DFT results

Q: What does DFT-HSE06 give for CePd2Al3In5 (Cm)?
A: The magnetization M is 0.09 μ_B/atom.

Q: What does r2SCAN+U give for rhombohedral La₂NiTiO₆ (#148)?
A: The maximum local moment m_max is 1.69 μB, the Js is 0.00 T and the energy advantage of parallel spin alignment over the best alternative arrangement is -6 meV per magnetic atom.
In the lab, La2NiTiO6 (P21/c) shows an ordered moment of 2.05 μB (for Ni, 1.5 K, neutron powder diffraction).

Task: estimate the DFT-HSE06 result for monoclinic K₂HgCl₄ (#12).
Answer: calculated energy gap 3.72 eV

Task: estimate the r2SCAN+rVV10 result for a random substitutional alloy of SnSeTe (Te fraction 0.25) (#62).
Answer: mean nearest-neighbour Sn–Se distance 2.77 Å and mean nearest-neighbour Sn–Te distance 2.95 Å

Q: What does GAM give for H_Ge (site 3 of 3) in rhombohedral Sn₃Ge₃Si₈ (#160) (1 in 9) (remark: doubtful: it includes the strain energy of another functional's geometry)?
A: The energy of substitution is 2.31 eV.

Q: What does DFT-r2SCAN give for tetragonal BaSr₂Lu₂O₆ (#139)?
A: The average volume per atom is 17.1 Å³/atom.

Task: estimate the DFT-r2SCAN result for orthorhombic Mg₅Ag₆Zn (#71).
Answer: minimum Ag–Zn interatomic distance 2.74 Å and minimum Mg–Ag interatomic distance 2.80 Å

Task: estimate the DFT-r2SCAN result for trigonal PbB₁₂H₁₂ (#159).
Answer: electron band mass 1.40 mₑ